How well do first-principles methods describe monoclinic AlNbO4?

Static dielectric constant. In the lab it is 12 (ceramic, at microwave frequency). Calculations give 12.89 with GGA-PBEsol, 12.1 with r2SCANh, 12.3 with HSE06 hybrid DFT, 12.3 with r2SCAN+D4 and 12.39 with r2SCAN meta-GGA.

Lattice thermal conductivity at 300 K. Experiment gives 2 W/(m K) (thermal conductivity, polycrystal, 90.6% dense, 298 K, laser flash with DSC heat capacity). Calculations give 16.64 W/(m K) with r2SCAN meta-GGA, 14.32 W/(m K) with PET-OMat-S+D3(BJ) (machine-learned potential), 17.39 W/(m K) with Boltzmann equation in the hybrid HSE06, by the Boltzmann equation in HSE06, 15.94 W/(m K) with GGA-PBEsol, 14.07 W/(m K) with PET-MAD-S 1.6 (machine-learned potential), 13.86 W/(m K) with Boltzmann equation in PET-MAD, on a structure that the potential relaxed and DFT didn't, by the Boltzmann equation in a learned potential, 17.39 W/(m K) with Boltzmann equation in the hybrid HSE06, 14.9 W/(m K) with Boltzmann equation in PET-OMAD, on a structure that the potential relaxed and DFT didn't, by the Boltzmann equation in a learned potential, 17.06 W/(m K) with Boltzmann equation in r2SCAN and 10.1 W/(m K) with Slack's formula on r2SCAN's elastic constants.

Heat capacity at 300 K. Experiment gives 98.88 J/(mol K) (heat capacity, polycrystal, 273 K, DSC). Calculations give 105.6 J/(K mol AlNbO4) with r2SCAN, quasi-harmonic to first order, at constant pressure, with the electrons' part, if any, 105 J/(K mol AlNbO4) with first-order quasi-harmonic phonons in HSE06 (with r2SCAN's k-mesh correction), 105.6 J/(K mol AlNbO4) with r2SCAN, quasi-harmonic to first order, at constant pressure, 105.8 J/(K mol AlNbO4) with GGA-PBEsol, 106.8 J/(K mol AlNbO4) with PBEsol, quasi-harmonic to first order, at constant pressure, 106.9 J/(K mol AlNbO4) with PET-OMAD-S (machine-learned potential) and 104.4 J/(K mol AlNbO4) with r2SCAN meta-GGA.